Crystal & Space group & System & Functional & Remark & Result & measured \\
\hline
intermetallic ZrFe2Cu & R3m & - & r2SCAN & - & volume 14 Å³/atom & - \\
NiAlP (nickel aluminum phosphide) & F-43m & - & r2SCAN & - & formation energy -0.6 eV/atom & - \\
copper oxysulfate & C2/m & - & PBEsol & - & lattice constant a 9.331 Å; lattice constant b 6.295 Å; lattice constant c 7.731 Å; cell angle β 122.95 degrees & a = 9.355, b = 6.312, c = 7.628 Å (monoclinic dolerophanite, C2/m setting, x-ray diffraction, on the paper's own axes) \\
magnesium thiochromite & Fd-3m & - & time-dependent r2SCAN & - & main peak of electron energy loss by TDDFT 20.8 eV & - \\
a-Al–Hf–O (25 at.% Al, 12.5 at.% Hf and 62.5 at.% O) & - & titanium replacing hafnium, ⟨…⟩ over sites & HSE06 & this method missed its lab check; a learned potential made the glass; only 3 of 6 sites gave a value; often inside a band & vertical level above valence band (charge -1 to -2) 6.36 eV; vertical level below conduction band (charge -1 to -2) -0.49 eV & - \\
CuNb4C2S4 & P3m1 & - & r2SCAN+rVV10 & - & resistivity times mean free path along worst axis 387 ×10⁻¹⁶ Ω m² & - \\
bismuth(III) sulfide & R-3m & under an applied pressure of 2 GPa & vdW-DF & - & volume 26 Å³/atom & Bi2S3 (Pnma) at ambient pressure: volume = 25.35 Å³/atom (diffraction) \\
BiRhSe (bismuth rhodium selenide) & P213 & p-type carriers & HSE06 with spin–orbit coupling & - & Seebeck coefficient at 900 K (doping 1e+18 per cm³) 142 μV/K; Seebeck coefficient at 900 K (doping 1e+19 per cm³) 266 μV/K; Seebeck coefficient at 900 K (doping 1e+20 per cm³) 275 μV/K; Seebeck coefficient at 900 K (doping 1e+21 per cm³) 112 μV/K & - \\
Cu4ZrTe4 (copper zirconium telluride) & I-42m & - & r2SCAN+rVV10 & - & highest phonon frequency 260 cm-1; highest longitudinal phonon frequency at gamma 257 cm-1; mean phonon frequency 129 cm-1; Debye temperature of the mean phonon frequency 248 K; widest phonon gap 48 cm-1; zero point energy 24.0 meV/atom & - \\
CdSn2I6 & C2/m & - & SCAN+rVV10 & - & volume 40 Å³/atom & - \\
junction between InAlSb (In fraction 0.875) and InSb, (110) orientation, at the in-plane lattice constant of InSb & - & - & HSE06 with spin–orbit coupling & - & electron barrier from the first layer into the second -0.101 eV; hole barrier from the first layer into the second -0.038 eV; calculated first layer's gap 0.216 eV; calculated second layer's gap 0.077 eV & - \\
Sm3Co2Ge4 (samarium cobalt germanide) & C2/m & - & r2SCAN & - & nearest neighbours (Co–Ge) 2.36 Å; nearest neighbours (Sm–Co) 2.98 Å; nearest neighbours (Sm–Ge) 3.02 Å & - \\
intermetallic LaMg4Ag2 & Cmmm & - & r2SCAN & - & resistivity times mean free path along worst axis 15.7 ×10⁻¹⁶ Ω m² & - \\
CaCuN (calcium copper nitride) & P42/mmc & copper vacancy, in the growth regime where the defect forms most readily & r2SCAN with HSE06 band edges & - & formation energy with Fermi level in mid gap 1.47 eV & - \\
Fm-3m Ni (100)/R3c LiNbO3 (11-20) & - & - & r2SCAN+rVV10 & this method failed a lab check: work of separation & work of separation 1.88 J/m² & - \\
P4/nmm LaCuOS(101) on P-3m1 SrMg2Sb2(0001) & - & - & r2SCAN+rVV10 with HSE06 band edges & - & valence offset (film less substrate) -1.22 eV; conduction offset (film less substrate) 0.35 eV & - \\